According to r2SCAN+rVV10, CaSn2Te3 (calcium tin telluride) in Immm has an elastic constant (C11) of 78.8 GPa, an elastic constant (C12) of 6.9 GPa, an elastic constant (C13) of 46.9 GPa, an elastic constant (C22) of 123 GPa, an elastic constant (C23) of 6.9 GPa and an elastic constant (C33) of 80.9 GPa.

According to r2SCAN meta-GGA, a (20-1)-oriented Bi2P4O13 surface in C2/c (O termination above O and 2 O) has an outer atoms move out from slab middle (O) of -0.41 Å.

At the r2SCAN+rVV10 level, Ag2Te in Fd-3m shows a volume of 24.9 Å³/atom. Measurements on Ag2Te (P21/c) find a volume of 22.56 Å³/atom (297 K, diffraction).

According to r2SCAN meta-GGA, LaBO3 (lanthanum borate) in Cmcm has a mean Bader basin volume (La) of 18.2 Å³, a mean Bader basin volume (B) of 1.2 Å³ and a mean Bader basin volume (O) of 14.5 Å³.

According to r2SCAN meta-GGA, Eu2Os3B5 (europium osmium boride) in C2 has an interband ε2 (3 eV) of 13 and an interband ε2 (5 eV) of 10.

At the HSE06 hybrid DFT level, Ba5RhAu2O (barium rhodium gold oxide) in Cmc21 shows a calculated band gap of 0.00 eV.

According to r2SCAN meta-GGA, KNaAl2O(AsO4)2 in Pnma has a distance to the next valence band of 0.00 eV.

At the r2SCAN meta-GGA level, Sr2PN3 in Cmcm shows an electron density of states mass of 0.78 m_e, an effective density of conduction states at 300 K of 1.7e+19 per cm³, a distance to the next conduction band of 0.63 eV, a hole mass of 1.1 m_e, a hole density of states mass of 2.8 m_e and an effective density of valence states at 300 K of 1.2e+20 per cm³.

According to HSE06+SOC, CuAlTeSe in I212121 has a undoped Seebeck coefficient (900 K) of -542 μV/K.

According to r2SCAN+D3(BJ), the (100) surface of Hg3Zn2Te5 in C2 (20.0 Å film) has a calculated smallest direct gap of 1.010 eV.

According to r2SCAN+rVV10, PtMo2Se2Te4 in P-6m2 (+2% biaxial strain in the (0001) plane) has a lattice constant a of 3.629 Å, a lattice constant c of 20.52 Å, a density of 7.492 g/cm³, a mean distance to the nearest neighbour of 2.678 Å, a shortest distance from Te to its first shell of neighbours of 2.741 Å and a longest distance from Te to its first shell of neighbours of 2.741 Å.

According to r2SCAN+rVV10 shifted to the HSE06 gap, Sr2CuAgSb2 (strontium copper silver antimonide) in P-6m2 has a refractive index at 589 nm (across c) of 4.63 and a refractive index at 589 nm (along c) of 3.98.

At the r2SCAN+rVV10 level, 69Al2O3-31La2O3 glass (mol%) (remark: a learned potential made the glass) shows an electronic dielectric constant of 3.26 and a static dielectric constant of 13.6.

According to r2SCAN+rVV10, MgSn3O4 (magnesium tin oxide) in Pmm2 has a lowest optical phonon at the zone centre (negative if imaginary) of 82.66 cm⁻¹.

At the r2SCAN meta-GGA level, Li6Zr2O7 (lithium zirconium oxide) in C2/c shows an electron density of states mass of 1.9 m_e, an effective density of conduction states at 300 K of 6.8e+19 per cm³, a distance to the next conduction band of 0.00 eV, a hole mass of 2.3 m_e, a hole density of states mass of 2.6 m_e and an effective density of valence states at 300 K of 1.1e+20 per cm³.

At the PBEsol0 level, ZnGa2SiN4 in I-42m shows a calculated smallest direct gap of 4.611 eV.